DFT results

Formula  Symmetry  System  Functional  Remark  Result  experiment
CaPd₂Cu₃  No. 191  -  DFT-r2SCAN  -  bulk resistivity times mean free path along the axis where the product is largest 13.8 ×10⁻¹⁶ Ω m²  -
crystalline Ir3Pt on amorphous HfO2 with 4.5 O/nm² between them  -  -  DFT-r2SCAN  a learned potential made the glass; this method failed its lab check  effective work function of the metal on the dielectric 5.709 eV  -
BaZnO2  Cmcm  at 300 K  DFT-r2SCAN  -  median phonon MFP for thermal transport 32 nm; thermal-conductivity-weighted median phonon group velocity 2.6 km/s; median τ_ph (heat carriers) 12 ps  -
InVF₆  No. 225  -  DFT-HSE06  -  calculated energy gap 3.7 eV  -
YTaGe  No. 129  -  HISS  -  lowest q = 0 optical phonon frequency ν_opt (minus sign if imaginary) 118.4 1/cm  -
Cu₂B₂SeS₃  No. 5  T = 300 K  DFT-r2SCAN  -  grain-interior phonon thermal conductivity parallel to a at 100 nm grain size 3.9 W/m·K; intragranular κ_lat along the b axis (grain size 100 nm) 3.5 W/m·K; lattice thermal conductivity κ_L of an individual 100 nm crystallite along the c axis 3.8 W/m·K  -
Sr₂TiSiO₆  No. 2  -  DFT-r2SCAN  -  D_calc 3.92 g/cc; energy relative to competing phases 90 meV/atom; E_coh 6.27 eV per atom  -
YAg5Zn7  Imm2  -  DFT-r2SCAN  -  reflectance at 450 nm 55 %; reflectance at 550 nm 72 %; reflectance at 633 nm 80 %; reflectance at 650 nm 81 %  -
Sc₃PtAuIn₃  No. 174  -  DFT-r2SCAN  -  formation energy -0.8 eV per atom  -
olivine-type Mg₂SiSe₄  -  Si(Se) center, 8d site (0.17, 0.52, 0.25), growth conditions most favorable to the defect  r²SCAN with HSE06 band edges  further charges may be stable  formation energy in the +4 charge state with the Fermi level at the valence band maximum 0.37 eV; formation energy in the +3 charge state with the Fermi level at the valence band maximum 0.88 eV; formation energy in the +2 charge state with the Fermi level at the valence band maximum 0.70 eV; formation energy in the +1 charge state with the Fermi level at the valence band maximum 1.81 eV; formation energy in the 0 charge state with the Fermi level at the valence band maximum 3.23 eV; formation energy in the -1 charge state with the Fermi level at the valence band maximum 5.12 eV  -
Ruddlesden–Popper gadolinium titanium oxysulfide  -  -  DFT-r2SCAN  -  average atomic basin volume of gadolinium from Bader analysis 14.4 Å3; average atomic basin volume of titanium from Bader analysis 7.4 Å3; average atomic basin volume of oxygen from Bader analysis 14.5 Å3; average atomic basin volume of sulfur from Bader analysis 23.6 Å3  -
Ba₂SnTe₄  No. 11  -  r²SCAN+rVV10  -  5p-projected electron count per Ba site in the occupied bands 6.0; centre of gravity of the occupied Ba 5p states with respect to the top of the valence band -13.45 eV; 5s-projected electron count per Sn site in the occupied bands 1.3; centre of gravity of the occupied Sn 5s states with respect to the top of the valence band -8.18 eV; 5p-projected electron count per Sn site in the occupied bands 2.4; 5s-projected electron count per Te site in the occupied bands 1.8  -
GaAlSe₃  No. 9  -  r²SCAN+rVV10 and r²SCAN  -  elastic stiffness constant C44 22.7 GPa; elastic stiffness constant C55 21.9 GPa; elastic stiffness constant C66 27.2 GPa; elastic stiffness constant C15 9.1 GPa; elastic stiffness constant C25 -9.3 GPa; elastic stiffness constant C35 -2.4 GPa  -
melt-quenched amorphous Ta₂O₅-MgO-HfO₂ (37 mol% Ta₂O₅ and 12.3 mol% HfO₂, balance MgO)  -  -  r²SCAN+rVV10  a learned potential made the glass  dielectric constant (electronic part) 3.94; ε_static 18.3  -
Nd₅Ir₃  No. 130  -  DFT-r2SCAN  -  formation energy -0.7 eV per atom  formation enthalpy = -477.6 kJ/mol (powder, direct synthesis calorimetry)
KAgCu₂Cl₄  No. 23  -  r²SCAN+rVV10  -  3p-projected electron count per K site in the occupied bands 6.0; centre of gravity of the occupied K 3p states with respect to the top of the valence band -13.55 eV; 4d-projected electron count per Ag site in the occupied bands 9.9; centre of gravity of the occupied Ag 4d states with respect to the top of the valence band -3.01 eV; 3d-projected electron count per Cu site in the occupied bands 9.8; centre of gravity of the occupied Cu 3d states with respect to the top of the valence band -1.43 eV  -